Simulation summary

r2SCAN gives Ni2CuZn9 (P-1) a calculated band-gap energy of 0.00 eV.

r2SCANh gives Cu2SnSiSe4 (P3121) a calculated band-gap energy of 1.73 eV.

HSE06 gives La₄CuMn₃P₃O₄Te (No. 25) a calculated band-gap energy of 1.19 eV.

r2SCAN+rVV10 gives Zr₁₀Sn₅Bi₃ (No. 189) a calculated band-gap energy of 0.00 eV.

vdW-DF2 gives C₁₆H₁₁BrO (No. 14) (under an applied pressure of 3 GPa) a calculated band-gap energy of 1.78 eV.

HSE12 predicts that SrPdP (No. 109) (ε = -1.5% along [100], all other strain components zero) has a calculated band-gap energy of 0.00 eV.

N12 predicts that SrCaAuSb (No. 216) (constrained to the SrCaAuBi lattice) has a calculated band-gap energy of 0.25 eV.

r2SCANh gives KTlCu₄Nb₂S₈ (No. 6) a calculated band-gap energy of 2.49 eV.

HSE06 predicts that RbCd(SO₄)₂ (No. 147) has a calculated band-gap energy of 0.00 eV.

r2SCAN predicts that PbGeSbO₆ (No. 163) has a calculated band-gap energy of 0.00 eV.

HSE06 gives BaNi₃Ga₂ (No. 191) a calculated band-gap energy of 0.00 eV.

r2SCAN+SOC gives Ni2CuSn (Fm-3m) (-1% biaxial strain in the (111) plane) a calculated band-gap energy of 0.00 eV.

HSE06 predicts that Sr4ZrTi3O12 (P4/mmm) has a calculated band-gap energy of 3.31 eV.

r2SCAN+SOC gives C₂H₆Cd (No. 14) a calculated band-gap energy of 4.12 eV.

PBEsol predicts that AcAgSO6 (P312) has a calculated band-gap energy of 0.00 eV.

HSE06 gives MgTi₂O₂(PO₄)₂ (No. 43) a calculated band-gap energy of 4.68 eV. When MgTi2O2(PO4)2 (P21/c) is measured, the band gap is 3.37 eV (powder, diffuse reflectance).

r2SCAN gives SrGe2O5 (Pbam) a calculated band-gap energy of 3.08 eV.

HSE06 predicts that Sr₃Ce₂ThP₆ (No. 12) has a calculated band-gap energy of 1.09 eV.

HSE06 predicts that Na3Li2IrO6 (C2/m) has a calculated band-gap energy of 0.58 eV.

HSE06 gives IrBe4Al (F-43m) a calculated band-gap energy of 1.17 eV.

HSE06 gives C6H15Cl2N (P-1) a calculated band-gap energy of 6.08 eV.

HISS predicts that P₁₃C₂ (No. 166) has a calculated band-gap energy of 0.00 eV.

HSE06 predicts that Sr₃In₃Ge₂TaO₁₄ (No. 150) has a calculated band-gap energy of 4.52 eV.

HSE06 predicts that K₄Ga₄Ge₁₂Si₇ (No. 218) has a calculated band-gap energy of 1.13 eV.